* Sr$_2$PdGa in R3m, rhombohedral: rev-vdW-DF2 ΔH$_f$ -0.55 eV atom⁻¹
* ordered AlSb$_{0.125}$As$_{0.875}$ in F$\bar{4}$3m, cubic, temperature: 300, grain: 2: r²SCAN max. principal κ$_L$ (300 K, BTE, r2SCAN) 57.08 W/(m·K), mean κ$_{lat}$ at 300 K with no phonon–isotope scattering (r2SCAN phonon BTE) 57.73 W/(m·K), τ$_{4ph}$⁻¹/τ$_{tot}$⁻¹ for heat-carrying modes (r2SCAN-BTE, T = 300 K) 13.0 %, phonon MFP at 50% of cumulative κ$_L$ at 300 K from the Boltzmann transport equation with r2SCAN 421.8 nm, κ$_L$ along a at 300 K (BTE, r2SCAN) 57.08 W/(m·K), κ$_{lat}$,b (300 K, BTE, r2SCAN) 57.08 W/(m·K)
* MgCd$_5$S$_4$Te$_2$ in P3m1, trigonal, neutral Te vacancy (next to 1 Cd and 3 Mg), 36-atom cell: M06-SX calculated largest E$_g$ near the Fermi energy 0.557 eV, calculated ε(lowest unoccupied) − ε(highest occupied) 0.557 eV
* NdScO3 in Pnma, on the r2SCAN structure: G₀W₀@r²SCAN (remark: 4f levels left out) calculated energy band gap 6.89 eV [experiment: NdScO3 (Pnma): band gap = 5.52 eV (film, ellipsometry)]
* RuTl2Cl2F4 in P-1, no. 2: r²SCAN V$_{zz}$(Tl) 2.04 ×10²¹ V/m², thallium electric field gradient (EFG) asymmetry parameter 0.26, V$_{zz}$(Ru) 17.4 ×10²¹ V/m², ruthenium electric field gradient (EFG) asymmetry parameter 0.12, magnitude of the Ru quadrupole coupling constant 193 MHz, highest Ru NQR frequency 57.9 MHz
* Na2LiMnAs2 in Ibam: r²SCAN V$_{zz}$(Na) -0.31 ×10²¹ V/m², sodium electric field gradient (EFG) asymmetry parameter 0.09, magnitude of the Na quadrupole coupling constant 0.776 MHz, highest Na NQR frequency 0.389 MHz, V$_{zz}$(Li) 0.05 ×10²¹ V/m², lithium electric field gradient (EFG) asymmetry parameter 0.68
* TlAlGeS3 in P21/m, Si on Al's site: r²SCAN with HSE06 band edges zero-phonon line (ZPL) for hole capture at q = 0 0.88 eV, reorganization energy for hole capture by the q = 0 defect 0.30 eV, mean phonon energy ħω for hole capture at q = 0 29 meV, classical energy barrier for hole capture by multiphonon emission at charge 0 0.27 eV, photoluminescence peak energy for radiative recombination of a valence-band hole with the defect in charge state 0 0.58 eV, 300 K emission peak width (FWHM) for capture of a VBM hole by the 0 charge state 0.31 eV
* TaNi$_6$Ga in P4/mmm, tetragonal: rev-vdW-DF2 mean density of states in a window of roughly ±0.2 eV centred on E$_F$ 0.210 states/eV per atom
* BaHgSnSe$_4$ in Ama2, orthorhombic: r²SCAN+rVV10 V$_{zz}$(Ba) 4.84 ×10²¹ V/m², barium electric field gradient (EFG) asymmetry parameter 0.80, magnitude of the Ba quadrupole coupling constant 27.6 MHz, highest Ba NQR frequency 15.2 MHz, V$_{zz}$(Sn) -6.68 ×10²¹ V/m², tin electric field gradient (EFG) asymmetry parameter 0.44
* Zr$_2$NiPdAu$_2$In$_2$ in P$\bar{4}$m2, tetragonal: r²SCAN CIELAB lightness 72, CIELAB a* -1, yellowness (b*) -1, C* (CIELAB color) 2
* MgTiRhZn in P4mm: r²SCAN shear modulus 58.9 GPa, modulus of elasticity 147 GPa, Poisson's ratio ν 0.25, volumetric mass density 6.35 g/cm3, bulk modulus B 97.6 GPa, universal anisotropy index A^U 0.60
* BiMnBr5 in C2/c: r²SCAN+U+rVV10 distance between the nearest manganese and bromine atoms 2.51 Å, distance between the nearest bismuth and bromine atoms 2.85 Å
* Fe$_2$CoZnC in C2/m, monoclinic: r²SCAN V$_{zz}$(Fe) -11.0 ×10²¹ V/m², iron electric field gradient (EFG) asymmetry parameter 0.20, V$_{zz}$(Co) -7.19 ×10²¹ V/m², cobalt electric field gradient (EFG) asymmetry parameter 0.44, magnitude of the Co quadrupole coupling constant 73.0 MHz, highest Co NQR frequency 15.3 MHz
* strontium pyroniobate in C2/m, monoclinic, holes in the valence band: HSE06 with spin–orbit coupling peak thermoelectric power factor per relaxation time at 300 K 8.8 ×10¹⁰ W/(m K² s), peak thermoelectric power factor per relaxation time at 600 K 18 ×10¹⁰ W/(m K² s), peak thermoelectric power factor per relaxation time at 900 K 23 ×10¹⁰ W/(m K² s)
* bismuth oxide in R$\bar{3}$c, rhombohedral: HSE06 cell parameter a 6.368 Å, c 13.90 Å, volumetric mass density 9.508 g/cm3, average distance from each atom to its closest neighbor 2.228 Å [experiment: Bi2O3 (monoclinic, P21/c): density = 9.04 g/cm³]
* Ti4Ge3Si in P21/m: r²SCAN volumetric mass density 5.81 g/cm3, signed distance to the hull of all other phases (positive above) 32 meV/atom, cohesive energy per atom 5.04 eV atom⁻¹, DOS at the Fermi level 0.22 per eV per atom